Formula, Space group, Method, Atomic volume [Å3/atom], measured
rock-salt yttrium monosulphide, -, PET-OMat-S (machine-learned potential), 21.1, volume 20.65 Å³/atom (diffraction)
Cs2BiCl5, Cmcm, r²SCAN+rVV10, 37.3, -
rosiaite-type lead metaantimonate, -, DFT-LDA, 14.3, volume 14.49 Å³/atom (diffraction)
LiYCu4, F-43m, DFT (PBEsol), 14.5, -